Computed values

* YTa3N4 (P63/mmc): r2SCAN meta-GGA volume per atom 11.4 Å³ per atom
* PbI2 (Pnma): r2SCAN+rVV10 volume per atom 38.2 Å³ per atom; vs lab value: PbI2 (R-3m): volume 41.84 Å³/atom (diffraction)
* Na3NO4 (Pmn2_1, #31): r2SCAN meta-GGA volume per atom 12.4 Å³ per atom
* Rh: DFT (PBEsol) volume per atom 13.6 Å³ per atom; vs lab value: volume 13.75 Å³/atom (diffraction)
* LiSrAlF6 (P-31c): r2SCAN+rVV10 volume per atom 12.5 Å³ per atom
* Ba2BiNbO6 (Pmm2): DFT (PBEsol) volume per atom 17.4 Å³ per atom
* Na2KS (P-3m1, #164): r2SCAN meta-GGA volume per atom 34.3 Å³ per atom
* B2SeS2 (P1): r2SCAN+rVV10 volume per atom 22.0 Å³ per atom
* PdLi6Br6Cl2 (I4/mmm, #139): r2SCAN meta-GGA volume per atom 21.0 Å³ per atom
* Pt2Y3 (R-3, #148): r2SCAN meta-GGA volume per atom 24.3 Å³ per atom
* Fe5Tl2O9 (P-3m1, #164): r2SCAN meta-GGA volume per atom 13.5 Å³ per atom
* WZnPb2O6 (R3m, #160): r2SCAN meta-GGA volume per atom 13.1 Å³ per atom
* Li2WO4 (I4/mmm): HSE06 hybrid DFT volume per atom 10.5 Å³ per atom; vs lab value: Li2WO4 (C2/c): volume 10.36 Å³/atom (diffraction)
* MgRb2GeSe4 (C2, #5): r2SCAN+rVV10 volume per atom 31.7 Å³ per atom
* 3C-SiC (F-43m): PET-OMAD-S (machine-learned potential) volume per atom 10.3 Å³ per atom; vs lab value: volume 10.35 Å³/atom (diffraction)
* TaLaO2F4 (P6_3/m, #176): r2SCAN meta-GGA volume per atom 14.5 Å³ per atom
* Rb2BaO4 (I-42d, #122): r2SCAN meta-GGA volume per atom 21.5 Å³ per atom
* cubic Laves phase Al2Lu: r2SCAN meta-GGA volume per atom 19.0 Å³ per atom
* NiPtIn2Sn2 (P-4m2): r2SCAN meta-GGA volume per atom 20.9 Å³ per atom
* Y13Co6 (Im-3): r2SCAN meta-GGA volume per atom 25.5 Å³ per atom
* ε-TiH2, P = 12 GPa: PET-OMAD-S (machine-learned potential) volume per atom 6.5 Å³ per atom; vs lab value: TiH2 (I4/mmm) at ambient pressure: volume 7.25 Å³/atom (diffraction)
* SrCl2 (Pnnm, #58): PET-OMAD-S (machine-learned potential) volume per atom 32.5 Å³ per atom; vs lab value: SrCl2 (Fm-3m): volume 28.23 Å³/atom (diffraction)
* AlSb: PET-OMAD-S (machine-learned potential) volume per atom 29.2 Å³ per atom; vs lab value: volume 28.86 Å³/atom (diffraction)
* SnLu4CN2 (P3m1, #156): r2SCAN meta-GGA volume per atom 16.8 Å³ per atom
* MoWN2 (P3m1, #156): r2SCAN+rVV10+SOC volume per atom 11.6 Å³ per atom
* cubic diamond (C), (001) biaxial strain, ε = -1.6%: DFT (PBE) volume per atom 5.5 Å³ per atom; vs lab value: unstrained C (Fd-3m): volume 5.67 Å³/atom (303 K, diffraction)
* GeSiO4 (Cc), +1.6% biaxial strain in the (001) plane: DFT (PBE) volume per atom 16.6 Å³ per atom
* Ga4CdSb4Te (Cm, #8): r2SCAN+rVV10 volume per atom 29.6 Å³ per atom
* CrSi2-type NbGe2: r2SCAN meta-GGA volume per atom 16.2 Å³ per atom
* K2PdC4N4 (I4_1/amd, #141): PBE0 volume per atom 19.5 Å³ per atom; vs lab value: K2PdC4N4 (P21/c): volume 20.44 Å³/atom (diffraction)
* rock-salt CaSe, [001] axis strained uniaxially by +0.75%: DFT (PBE) volume per atom 26.6 Å³ per atom
* HfAu (P4/nmm): r2SCAN meta-GGA volume per atom 19.3 Å³ per atom